Computed values

compound; symmetry; system; measured; functional; remark; result
Cu2CdSiTe2Se2; Fmm2; F on Te's site, in the growth that favours it most; -; r²SCAN+rVV10 with HSE06 band edges; -; "formation energy at the VBM for charge state +1 1.19 eV; formation energy at the VBM for charge state -1 3.06 eV; formation energy at the VBM for charge state -2 4.64 eV; formation energy at the VBM for charge state -3 6.41 eV"
LaAu; Cmcm; (010) surface, ending in La over Au; -; r²SCAN; -; azimuthally averaged tensile surface stress 1.2 N/m
Mg3PdGa3; C2/m; -; -; r²SCAN; -; "Pd 4d partial density of states at the Fermi level per eV per Pd atom 0.12; Ga 4s partial density of states at the Fermi level per eV per Ga atom 0.058; Ga 4p partial density of states at the Fermi level per eV per Ga atom 0.35"
YTaN2O; Pmc21, No. 26; -; YTaN2O (alloy, Pnma): band gap = 2.1 eV (diffuse reflectance); HISS+SOC; -; calculated electronic band gap 3.00 eV
yttrium fluoride; P-3c1, No. 165; Ca dopant on an Y site (CaY); -; r²SCAN with HSE06 band edges; further charges may be stable; FWHM at room temperature of the luminescence from electron capture by a centre of charge 0 1.05 eV
Hf3S4Te2; P3m1, No. 156; -; -; r²SCAN+D3(BJ); -; volume per atom 24.9 Å3/atom
beta-lithium orthotantalate; -; Cl dopant on an O site (ClO), 8f site at (0.06, 0.14, 0.62); -; r²SCAN with HSE06 band edges; further charges may be stable; "unpaired-electron count n_unp at a net charge of +1 0.00; unpaired-electron count n_unp at a net charge of 0 1; unpaired-electron count n_unp at a net charge of -1 0.00"
ErCo3Ga2(20-21) surface; P6/mmm, No. 191; -; -; r²SCAN; -; workfunction 4.30 eV
Ca3GdSb3; Cc, No. 9; -; -; r²SCAN+rVV10; -; "energy above the ground-state hull 0.0 meV atom⁻¹; E_coh 4.04 eV/atom; density 5.15 g cm⁻³; energy of formation including the spin-orbit interaction -1.282 eV/atom"
BaPdGe3; I4mm, No. 107; -; -; r²SCAN; -; "elastic tensor component C11 119 GPa; elastic tensor component C12 54.3 GPa; elastic tensor component C13 52.2 GPa; elastic tensor component C33 117 GPa; elastic tensor component C44 43.4 GPa; elastic tensor component C66 38.0 GPa"
MoCrFe4; F-43m, No. 216; -; -; r²SCAN; -; "Mo 4d partial density of states at the Fermi level per eV per Mo atom 0.55; Cr 3d partial density of states at the Fermi level per eV per Cr atom 0.59; Fe 3d partial density of states at the Fermi level per eV per Fe atom 0.47"
FrPdF5; Imma, No. 74; -; -; r²SCAN shifted to the HSE06 gap; -; "calculated absorption onset relative to the band gap 0.56 eV; direct absorption edge (α = 10 μm⁻¹) 2.71 eV; optical absorption coefficient for vertical transitions at a wavelength of 589 nm 0.00 per μm; ideal solar cell efficiency for a 0.5 μm thick absorber with direct absorption only 8.7 %"
hexagonal lanthanum oxide; P-3m1, No. 164; Y–Zr defect pair (YLa–ZrLa); -; PBE0; -; "metastable donor level (1+/0) above E_v 5.20 eV; metastable acceptor level (0/1−) above E_v 5.12 eV"
Y2Ag5Zn12; R-3m, No. 166; -; -; r²SCAN; -; "mean Bader charge on yttrium atoms 1.68 e; mean Bader charge on silver atoms -0.40 e; mean Bader charge on zinc atoms -0.11 e"
BaAu2O4; I41/a, No. 88; -; -; r²SCAN; -; "electron Fröhlich coupling constant 2.63; E_b (electron polaron) 87 meV; m*_pol (electron) 4.2 mₑ; averaged LO-phonon energy E_LO 32 meV"
BaCaPuO6; P-31c, No. 163; -; -; r²SCAN shifted to the HSE06 gap; -; "calculated absorption onset relative to the band gap 0.03 eV; direct absorption edge (α = 10 μm⁻¹) 3.67 eV; optical absorption coefficient for vertical transitions at a wavelength of 589 nm 0.00 per μm; ideal solar cell efficiency for a 0.5 μm thick absorber with direct absorption only 9.8 %"